Computed values

According to r²SCAN+rVV10, amorphous 43.8BaO–37.9ZrO2–18.3La2O3 (mol%) (remark: a learned potential made the glass; this method failed its lab check; its conductivities tend to be low) has a κ_AF(300 K) of 0.619 W/m·K and a thermal diffusivity D at T = 300 K of 0.314 mm²/s.
According to r²SCAN+rVV10, CsTbCdSe3 in Cmcm (at 600 K) has a κ_L along a of 0.92 W/m·K, a lattice thermal conductivity along the b axis of 0.31 W/m·K and a lattice thermal conductivity κ_l in the c direction of 0.70 W/m·K.
At the r2SCAN meta-GGA level, Ba6Sc2W3O18 in R-3m (at 600 K) shows a frequency below which phonons contribute 50% of κ_L of 56 1/cm and a frequency below which phonons contribute 90% of κ_L of 298 1/cm.
According to vdW-DF-cx, trigonal Pb5S5SnTe in P3m1 has a calculated E_g of 0.00 eV.
At the GGA-PBEsol level, a (1 0 0)-oriented surface of tetragonal Cs2F5MoO in I4mm (12.9 Å thick film) shows a surface electron affinity of 3.41 eV.
According to r2SCAN meta-GGA, monoclinic N3Na has an incompressibility of 26 GPa. Experimentally, N3Na (C2/m) has a bulk modulus of 17.56 GPa (equation of state).
At the r2SCAN meta-GGA level, cubic CuS4Zn3 in P-43m ([111] axis strained uniaxially by +3%) shows a cell length a of 5.360 angstrom, a mass density of 4.188 g/cc, an average nearest-neighbour interatomic distance of 2.301 angstrom, a shortest bond length from S to its first coordination sphere of 2.284 angstrom, a first-shell S bond distance (max.) of 2.347 angstrom and a mean strain normal to the load axis of -0.849 %.
At the MS-PBEl level, monoclinic GeTi in P21/m shows a D(E) averaged from about 0.4 eV below to about 0.4 eV above E_F of 0.517 states/eV per atom.
According to r2SCAN meta-GGA, orthorhombic AuC2Nb4 in Cmcm has a Nb 4d contribution to N(E_F) in states per eV per Nb atom of 0.58, an Au 5d contribution to N(E_F) in states per eV per Au atom of 0.16 and a C 2p contribution to N(E_F) in states per eV per C atom of 0.066.
At the r2SCAN meta-GGA level, the 193Ir Mössbauer spectrum of La2RhIrGe4 in Amm2 shows an Ir Mössbauer isomer shift with respect to iridium metal of 0.40 mm/s.
According to r2SCAN meta-GGA, rhombohedral InSSc2 in R3m has a TCR at 300 K of 0.36 % per K, a ρ(77 K) of 5.9 μΩ cm, a ρ_wire (8 nm, 300 K, best of three axes) of 41 μΩ cm, a 300 K current-weighted mean free path of conduction electrons of 6.6 nm, a Drude relaxation time at 300 K of 12 fs and a Wiedemann–Franz estimate of κ_e at T = 300 K of 22 W/m·K.
According to r2SCAN meta-GGA, monoclinic ordered Sc3PTe1.5Se0.5 in C2/m has a reflectivity at 450 nm of 29 %, a reflectivity at 550 nm of 29 %, a reflectivity at 633 nm of 32 % and a reflectivity at 650 nm of 32 %.
At the HSE06 hybrid DFT level, a (0 1 0)-oriented surface of monoclinic Mg3SeTe2 in Cc (outermost layer Mg, subsurface MgTeSe, from the bulk band edges) shows an E_vac − E_VBM of 6.28 eV.
At the r2SCAN meta-GGA level, orthorhombic ordered Zr0.5Ti0.5Ga in Pmmm shows a nearest-neighbour spacing d(Ga–Ga) of 2.70 angstrom, a nearest-neighbour Ti–Ga distance of 2.81 angstrom and a nearest-neighbour spacing d(Zr–Zr) of 2.92 angstrom.
At the r²SCAN+rVV10 shifted to the HSE06 gap level, triclinic C15H19CoO in P-1 shows a refractive index at 589 nm in a direction 32° from the b axis of 1.73, a refractive index at 589 nm at 28° to the c axis of 1.79 and a RI at 589 nm (vibration direction 16° from a) of 1.98.
According to r²SCAN+U shifted to the HSE06 gap, Ba2CoTeO6 in C2/m has an index of refraction for a-polarized light (589 nm) of 2.02, a real part of the refractive index for E ∥ b at 589 nm of 2.02 and a refractive index for 589 nm light polarised parallel to the c-axis of 2.03.
At the r2SCAN meta-GGA level, tetragonal SnTiZr2 in P4/mmm (remark: With all its spins parallel, the crystal lies 36 meV per spin above this order in r2SCAN, which is far less than in the model. So its spins don't follow the model, and none of these values can be relied on) shows an avg. spin mag. moment per Ti (own + induced) of 2.24 μB.
At the r²SCAN+rVV10 level, monoclinic AsBa6Cl3Se2 in C2/m shows a Drude plasma energy ħΩ_p of 3.24 eV, a root mean square (RMS) electron velocity on the Fermi surface of 6.41 ×10⁵ m/s, a figure of merit ρ_0λ of 30.4 ×10⁻¹⁶ Ω m², a lowest plasma frequency ω_p of 3.22 eV, a ħω_p (max) of 3.26 eV and an electrical resistivity times electron mean free path (ρ·λ) for transport along the best axis of 30.4 ×10⁻¹⁶ Ω m².
At the r²SCAN+rVV10 level, KAgScCl5 in C2/c shows an energy above hull (E_hull) of 41 meV/atom, a cohesive energy E_c of 3.84 eV per atom and a mass density of 2.90 g/cc.
At the strained cells' levels (r²SCAN, without spin-orbit coupling) level, rhombohedral Ge3Pt4Sb2Te3 in R3 (temperature: 300, bands: hse06, carriers: holes, doping: 19) shows a DP constant for holes of 2.3 eV.
At the r2SCAN meta-GGA level, rhombohedral Ca3Pd2 in R-3 shows a highest phonon energy ħω_max of 27 meV.
At the r2SCAN meta-GGA level, orthorhombic AlCo3CuTi in Amm2 shows a mass density of 7.118 g/cc, an average nearest-neighbour interatomic distance of 2.477 angstrom, a cell length a of 4.152 angstrom, a lattice constant b of 4.145 angstrom, a c of 8.546 angstrom and a mean bond length between the Co site and its 14 nearest neighbours of 2.678 angstrom.
At the r²SCAN+rVV10 level, orthorhombic LaNaO6Zr2 in Imm2 shows a calculated minimum direct energy gap of 4.35 eV.
At the r2SCAN meta-GGA level, rhombohedral F4La2Te in R-3m shows a per-atom electron population of the occupied La(5d) states of 1.2, a centroid of the occupied La 5d PDOS (E_VBM = 0) of -4.84 eV, a per-atom electron population of the occupied La(4f) states of 0.2, a centroid of the occupied La 4f PDOS (E_VBM = 0) of -4.14 eV, a per-atom electron population of the occupied Te(5s) states of 1.7 and a centroid of the occupied Te 5s PDOS (E_VBM = 0) of -9.99 eV.